DFT results

Formula, Space group, System, Theory, Remark, Result, experiment
La2CuSnO6, P2_1/m, absolute temperature 300 K, r2SCAN, -, median free path (heat carriers) 43 nm; median speed (heat carriers) 2.7 km/s; median lifetime (heat carriers) 12 ps, -
zinc-blende CdTe, -, "Zr_i migration, q = +4", RPA+ on r2SCAN's orbitals, this method missed its lab check, migration barrier (in all three dimensions) 1.59 eV, -
Ca2GaSbO6, P2_1/c, -, r2SCAN, -, mean longitudinal polar phonon 69 meV, -
Sr2AuGaP, P2_1/m, -, HSE06, -, theoretical band gap 0.00 eV, -
2H-MoTe2, P6_3/mmc, "[1-100], [0001] shear strain component = +4.5%", HSE06, -, theoretical smallest direct gap 1.420 eV, "MoTe2 (P63/mmc): smallest direct gap = 1.06 eV (roughly, as the A exciton's energy, at an unstated temperature, by spectroscopic ellipsometry, on exfoliated multilayer flakes)"
MgNi2Sb, Fm-3m, -, r2SCAN, -, mean Bader charge (Mg) 1.61 e; mean Bader charge (Ni) -0.59 e; mean Bader charge (Sb) -0.43 e, -
SrAgZnSi2, I-4m2, -, PBEsol, -, formation energy -0.37 eV per atom, -
CdGaSbSe, Pca2_1, neutral Se vacancy defect, r2SCAN+rVV10, -, change of the net moment by a vacancy 0.00 μB, -
a-Si0.5B0.21La0.17Sr0.12O1.69, -, -, r2SCAN+rVV10, a learned potential made the glass, mean Born charge (B) 2.19 e; mean Born charge (La) 3.93 e; mean Born charge (O) -1.79 e; mean Born charge (Si) 3.22 e; mean Born charge (Sr) 2.46 e, -
Rb2PbPuBr8, P2/m, -, r2SCAN+U, -, formation energy -1.57 eV per atom, -
Ni9In7Ga2, P6/mmm, -, "r2SCAN, for its lowest face", -, surface energy 1.25 J/m²; work function 4.62 eV, -
a-Al0.63Ge0.2Si0.17O1.685, -, -, r2SCAN, a learned potential made the glass, static dielectric constant 7.882, -
ordered Sr0.5Ca0.5O, I4_1/amd, Sr vacancy defect, r2SCAN with HSE06 band edges, -, zero phonon line (electron capture at charge -1) 3.54 eV; relaxation energy (electron capture at charge -1) 0.84 eV; mean phonon energy (electron capture at charge -1) 45 meV; lower bound on the Huang Rhys factor (electron capture at charge -1) 18.6; classical barrier to nonradiative capture (electron capture at charge -1) 2.17 eV; emission peak if radiative (electron capture at charge -1) 2.70 eV, -
Sr2Mn3O8, C2/m, -, HSE06, -, sizes of the largest moments within atomic spheres (Mn) 2.65 μB, -
ZrSnS4, Pmn21, "sheet, 2 layers", rev-vdW-DF2, -, cleavage energy 0.30 J/m², -
V3MoRu2, Cmmm, -, r2SCAN, -, volume 13.6 Å³ per atom, -
Ca2MgB2O6, C2/m, -, PET-OMat-S (machine-learned potential), -, volume 10.7 Å³ per atom, -
"CoSi2(111) [Fm-3m] deposited on InBi(001) [P4/nmm], lattice match 2", -, -, r2SCAN+rVV10, -, work of separation 1.36 J/m²; shortest distance across 2.54 Å; contact potential 0.732 eV, -
Hf2MnGa6, C2/m, -, r2SCAN, -, quadrupole coupling size (Mn) 19.4 MHz; highest NQR line (Mn) 5.72 MHz, -
K2Re3Se6, C2/c, -, r2SCAN shifted to the HSE06 gap, -, theoretical onset above band gap 0.30 eV; onset of direct absorption at 10 per μm 2.70 eV; direct absorption at 589 nm 0.39 per μm; efficiency of an ideal solar cell 0.5 μm thick by direct absorption 16.6 %, -
NbOF3, Cmcm, -, r2SCAN+rVV10, -, volume 12.8 Å³ per atom, -
Hf2Rh6B, Fm-3m, -, r2SCAN, -, formation energy -0.91 eV per atom, -
C7H6BrN5, P-1, -, r2SCAN+rVV10, -, "electrons per atom (filled shells, Br 4p) 5.0; band centre from the valence band top (filled shells, Br 4p) -2.31 eV", -
MgMnSbO6, P-31c, -, r2SCAN+U, -, mean Bader basin volume (Mg) 4.9 Å³; mean Bader basin volume (Mn) 6.5 Å³; mean Bader basin volume (Sb) 8.9 Å³; mean Bader basin volume (O) 12.7 Å³, -